MEAM (force field) gives V5Pd (Cmmm) (at 4.5 GPa) (remark: doubtful: it relaxed to a cell whose proportions differ from the given one's by over 8%) an atomic volume of 14 Å³ per atom. PBEsol gives FePd2Au (R-3m) an atomic volume of 15 Å³ per atom. PET-OMat-S (machine-learned potential) gives CaSn$_{2}$ (P$\bar{3}$m1) (+4.5% [11$\bar{2}$0] uniaxial strain) an atomic volume of 31 Å³ per atom. r2SCAN predicts that Y$_{4}$RuIr (P2$_{1}$/c) has an atomic volume of 26 Å³ per atom. r2SCAN+rVV10 predicts that BeAl$_{2}$SiN$_{4}$ (I$\bar{4}$) has an atomic volume of 9 Å³ per atom. OFR2 gives CoNi$_{2}$ (Immm) an atomic volume of 10 Å³ per atom. PBEsol predicts that BaCuMnSe3 (P21/m) has an atomic volume of 23 Å³ per atom. HSE06 predicts that ScNbCo4 (F-43m) (+1% biaxial strain in the (110) plane) has an atomic volume of 13 Å³ per atom. r2SCAN predicts that Cu$_{2}$AuGe (Pmmn) has an atomic volume of 14 Å³ per atom. r2SCAN predicts that Ba$_{2}$CuSi (R3m) has an atomic volume of 37 Å³ per atom. MACE-MPA-0 (machine-learned potential) gives Hf$_{5}$ScRu$_{4}$Ni$_{2}$ (I4/mmm) an atomic volume of 17 Å³ per atom. MACE-MPA-0 (machine-learned potential) gives YV$_{2}$Al$_{4}$ (I4/mmm) an atomic volume of 17 Å³ per atom. HSE06+D3(BJ) gives C22H19NOSe (P1) (at 2 GPa) (remark: doubtful: the cell isn't fully relaxed) an atomic volume of 9 Å³ per atom. As measured, C22H19NOSe (P1) at ambient pressure has a volume of 10.32 Å³/atom (100 K, diffraction). r2SCAN+rVV10 gives K$_{2}$PaPo$_{3}$ (C2/m) an atomic volume of 40 Å³ per atom. r2SCAN predicts that MoAl$_{3}$ (P6$_{3}$/mmc) has an atomic volume of 15 Å³ per atom. In the lab, MoAl3 (Cm) shows a volume of 15.11 Å³/atom (diffraction). PBEsol predicts that TiIrCu (Cmcm) (5 GPa) has an atomic volume of 13 Å³ per atom. PBEsol predicts that CeCoSi2 (Cmcm) has an atomic volume of 16 Å³ per atom. PET-MAD-S 1.6 (machine-learned potential) gives La$_{2}$Cu$_{2}$GeSi (P4mm) an atomic volume of 22 Å³ per atom. r2SCAN gives Rb$_{3}$B$_{6}$O$_{10}$Br (R3m) an atomic volume of 14 Å³ per atom. HSE06 gives Mg$_{2}$ScCu$_{3}$ (P4/mmm) an atomic volume of 16 Å³ per atom. r2SCAN+U+rVV10 predicts that TlCuNpBr6 (P-31c) has an atomic volume of 33 Å³ per atom. PBEsol gives ordered Mg$_{0.6}$Hg$_{0.4}$Te (R3m) (2 GPa) an atomic volume of 32 Å³ per atom. r2SCAN predicts that Sc3Hg4Cd (R-3m) has an atomic volume of 21 Å³ per atom. LDA gives InTaO4 (Cmmm) (+1% uniaxial strain along [100]) an atomic volume of 12 Å³ per atom. Experimentally, unstrained InTaO4 (P2/c) has a volume of 11.98 Å³/atom (diffraction).